Simulation summary

BaMo3Se3 in No. 176 by r2SCAN => shear modulus G 32.8 GPa, Young's modulus 83.3 GPa, negative ratio of transverse to axial strain 0.27, calculated density 6.91 g/cc, bulk modulus −V(∂P/∂V) 55.7 GPa, universal elastic anisotropy index 1.7
LiTaIr3 in No. 166 by r2SCAN => formation enthalpy -0.48 eV/atom
beta-Sn, dilute Ru dopant by r2SCAN (remark: it replaces Sn) => E_sol relative to the pure solute element 0.89 eV, ΔV on adding the solute -14.1 Å³ per solute atom, strongest solute–vacancy binding energy among neighboring sites -0.04 eV
Rb2Ag2PaSe4 in No. 12 by r2SCAN+rVV10 => formation enthalpy -1.19 eV/atom
cubic CaGeO3 perovskite by r2SCAN => bulk modulus K 206 GPa; vs expt.: CaGeO3 (orthorhombic perovskite, Pnma): bulk modulus 194 GPa (single crystal, high-pressure single-crystal X-ray diffraction)
Ca4OCl6 in No. 186, 300 K by r2SCAN => κ_L 1.0 W/(m·K), k_L (no isotope scattering) 1.0 W/(m·K), lattice thermal conductivity at a crystallite size of 100 nm 0.93 W/(m·K), lattice component of thermal diffusivity 0.59 mm²/s, isochoric heat capacity per unit volume 1.73 MJ/(m³ K), heat-capacity-weighted mean anharmonic linewidth relative to frequency (%) 4.8
gittinsite (CaZrSi2O7) by r2SCAN => shear modulus G 66 GPa, Young's modulus 172 GPa
Rb2CaMgBi2 in No. 115 by r2SCAN => formation enthalpy -0.76 eV/atom